Simulation summary

compound & symmetry & case & theory & result & measured \\
\hline
geikielite (MgTiO$_{3}$) & - & - & revPBE+D3 & modulus of elasticity in shear (isotropic) 89.2 GPa; isotropic modulus of elasticity E 228 GPa; isotropic transverse contraction ratio 0.276; C$_{11}$ 324 GPa; C$_{12}$ 139 GPa; C$_{13}$ 88.8 GPa & - \\
Te(10-10)/KBr(100) heterojunction & - & - & r²SCAN+rVV10 with HSE06 band edges & valence band offset (Te relative to KBr) 2.24 eV; conduction band offset (Te relative to KBr) -2.86 eV & - \\
hexagonal La$_{3}$IrIn$_{3}$Si$_{2}$ & P-62m, no. 189 & iridium-193 Mössbauer spectra & r²SCAN & isomeric shift of iridium referred to Ir metal 0.13 mm/s & - \\
tetragonal W$_{2}$Ir$_{3}$Ga & P4/mmm, no. 123 & - & r²SCAN & stiffness coefficient c$_{11}$ 634 GPa; stiffness coefficient c$_{12}$ 123 GPa; stiffness coefficient c$_{13}$ 217 GPa; stiffness coefficient c$_{33}$ 443 GPa; stiffness coefficient c$_{44}$ 170 GPa; stiffness coefficient c$_{66}$ 115 GPa & - \\
monoclinic Ir$_{2}$Co$_{2}$NiAl$_{5}$ & C2/m, no. 12 & - & PET-OMat-S (machine-learned potential) & Hill-averaged shear modulus G$_{H}$ 71.51 GPa; Young's modulus (Voigt–Reuss–Hill average) 190.2 GPa; Poisson's ratio (Hill) 0.330; polycrystalline P-wave velocity 5.552 km/s; polycrystalline shear wave velocity 2.798 km/s; Debye temperature Θ$_{D}$ from the average sound velocity 400.9 K & - \\
Cs(NH3)NH2 & Pnma & - & r²SCAN & bandgap pressure coefficient α$_{P}$ 272 meV/GPa; theoretical dE_g/d ln V -3.76 eV; theoretical derivative of the smallest direct gap with respect to ln V -3.78 eV; bulk modulus (K) 13.8 GPa & - \\
triclinic C$_{19}$H$_{15}$BiO$_{4}$S & P-1, no. 2 & - & r²SCAN+rVV10 & Bi 6p orbital occupancy per atom 1.9; occupied Bi 6p band centre relative to the VBM -3.08 eV; O 2p orbital occupancy per atom 4.6; occupied O 2p band centre relative to the VBM -4.64 eV; S 3p orbital occupancy per atom 1.7; occupied S 3p band centre relative to the VBM -8.03 eV & - \\
In2(C2O4)3·6H2O & P21/c & - & r²SCAN+rVV10 & hole effective mass at 10° from the a axis 7.2 m0; hole effective mass m$_{h}$* at 10° from the (001) normal 26 m0; hole mass along the b-axis 37 m0 & - \\
C16H12N4O4Zn & C2/c & - & r²SCAN+rVV10 & distance to the convex hull 222 meV atom⁻¹; cohesive energy per atom 5.20 eV/atom; theoretical density 1.77 g cm⁻³ & - \\
Hf7ZrO16 & P1 & - & HSE06 & theoretical band gap including spin-orbit coupling 5.88 eV & - \\
trigonal SrMg$_{2}$Bi$_{2}$ & P-3m1, no. 164 & - & r²SCAN & magnetic moment 0.00 μB/atom & - \\
trigonal SrLaAg$_{2}$Ge$_{2}$ & P-3m1, no. 164 & - & HISS+SOC & average volume per atom 25.1 Å^3/atom & - \\
monoclinic Y$_{3}$PO$_{3}$ & C2/m, no. 12 & - & r²SCAN & mean LO phonon frequency ω$_{LO}$ 52 meV & - \\
rhombohedral ZrAl$_{3}$ & R-3m, no. 166 & - & LDA & average volume per atom 16.4 Å^3/atom & ZrAl3 (I4/mmm): volume 17.28 Å³/atom (diffraction) \\
Sr7Zr(BO3)6 & R-3 & N on O's site, site 18f at 0.04 0.16 0.38 & HSE06 & (+/0) charge transition level above the VBM 0.73 eV; (+/0) charge transition level below the CBM 5.13 eV; (0/-) charge transition level above the VBM 2.20 eV; (0/-) charge transition level below the CBM 3.66 eV & - \\
tetragonal LaRuGeSi$_{2}$ & I4mm, no. 107 & - & r²SCAN & stiffness coefficient c$_{11}$ 189 GPa; stiffness coefficient c$_{12}$ 74.3 GPa; stiffness coefficient c$_{13}$ 78.1 GPa; stiffness coefficient c$_{33}$ 198 GPa; stiffness coefficient c$_{44}$ 59.4 GPa; stiffness coefficient c$_{66}$ 66.1 GPa & - \\